Simulation summary

| Formula | Symmetry | System | Theory | Remark | Result | experimental value |
|---|---|---|---|---|---|---|
| Cs₂AgVSe₂S₂ | Fdd2 | - | r2SCAN | - | volume 33.1 Å³/atom | - |
| MgZn₃Te₄ | P-43m | - | HISS+SOC | - | volume 29.7 Å³/atom | - |
| Nb₃Al | P4/mmm | +4.5% [110]/[001] shear strain | r2SCAN-L | doubtful | mean Fermi velocity 3.327 10⁵ m/s | - |
| ScCo₅ | F-43m | - | r2SCAN | - | nearest neighbours (Co–Co) 2.37 Å; nearest neighbours (Sc–Co) 2.78 Å | - |
| Sc₃Fe₂RuSi₃ | Amm2 | -2.4% isotropic strain within the (001) plane | PBEsol | - | volume 14.0 Å³/atom | - |
| marcasite-type RuAs2 | Pnnm | - | r2SCAN-L | - | lattice constant a 5.467 Å; lattice constant b 6.245 Å; lattice constant c 3.017 Å | a = 5.428, b = 6.183, c = 2.969 Å (diffraction, on the paper's own axes) |
| RbSF₅ | Pnma | - | r2SCAN+rVV10, harmonic | - | lowest frequency by r2SCAN with dispersion forces among the waves that double the primitive cell (negative if imaginary) 21.5 cm⁻¹; highest phonon at Γ without the LO shift by r2SCAN 781 cm⁻¹; lowest optical phonon at Γ (negative if imaginary) by r2SCAN 35 cm⁻¹; mean phonon frequency by r2SCAN 287 cm⁻¹; zero-point energy by r2SCAN 53.4 meV per atom; ratio of the lowest phonon gap's upper edge to its lower by r2SCAN with dispersion forces (1 if there is no gap) 1.56 | - |
| BaCo₂F₆(11-20) surface | P-31m | 5.3 Å thick film | r2SCAN+rVV10 | - | calculated band gap 1.68 eV | - |
| amorphous NbLaTiOx (Nb:La:Ti = 49:38:13) | - | - | r2SCAN | a learned potential made the glass | static dielectric constant 20.385 | - |
| Se | R-3 | - | rVV10 | - | calculated band gap 0.93 eV | band gap = 1.9 eV (rhombohedral (Se6 rings)) |
| BaNiF₄ | Cmc2₁ | - | r2SCAN+U | without LO-TO splitting | highest zone-center phonon 503 cm-1 | - |
| Ni₄Mo₄O₁₇(O₂) | P1 | - | HSE06 | - | electronic permittivity 3.35; refractive index 1.83; birefringence 0.063; reflectance below the gap 0.086; electronic polarisability 42.7 Å³ per formula unit | - |
| Fm-3m LiBr(100) on P-3m1 Sm2O2Se(01-11) | - | - | r2SCAN+rVV10 | - | work of separation 0.796 J/m²; shortest distance across 1.90 Å; interface dipole 0.497 eV | - |
| NaCl-type ErP | - | - | r2SCAN | - | electrons per atom (filled shells, Er 5d) 2.0; electrons per atom (filled shells, P 3p) 4.0; band centre from the Fermi level (filled shells, P 3p) -2.30 eV | - |
| La₃P₂S | Immm | - | HSE06 | - | lowest optical phonon at the zone centre (negative if imaginary) 105.6 cm⁻¹ | - |
| CuPdSnS₄ | Imma | - | r2SCAN | - | elastic constant (C44) 47.3 GPa; elastic constant (C55) 47.0 GPa; elastic constant (C66) 16.5 GPa | - |
| K₃LiRhO₄ | C2/c | - | HSE06 | - | calculated band gap 2.78 eV | - |
| Mg₂Cr₂O₇ | C2/m | magnetic configuration: parallel | BLYP+U | - | magnetic moment 0.18 μB/atom | - |
| GaN | - | nearest-neighbor Zn_{Ga}–Gaᵢ pair | HSE06 | Zn_Ga–Ga_i(+2) has rearranged away from the named sites; Zn_Ga–Ga_i(0) has rearranged away from the named sites | transition level above valence band (+2/0) 3.14 eV; transition level below conduction band (+2/0) 0.05 eV | - |
| Sr₅V₃O₁₂Br | P6₃/m | at a temperature of 300 K | r2SCAN | - | lattice thermal conductivity (a) 0.89 W/(m K); lattice thermal conductivity (b) 0.89 W/(m K) | - |
| SnGe₂As₃ | C2/m | - | HSE06 | - | calculated least direct gap 0.52 eV; calculated band gap with spin-orbit coupling 0.51 eV; calculated least direct gap with spin-orbit coupling 0.51 eV | - |
| Hf₂FePd₉ | P4/mmm | - | r2SCAN | - | states at Fermi level with spin-orbit coupling 0.16 per eV per atom | - |
| BaCa₂As₂O₈ | R-3 | - | DD-RSH-CAM | - | calculated widest gap near the Fermi level 7.902 eV; calculated gap between filled and empty levels 7.902 eV | - |
| ZrNiP | P6₃/mmc | - | r2SCAN | - | wavelength (dip in reflectance) 450 nm; reflectance (dip in reflectance) 39 % | - |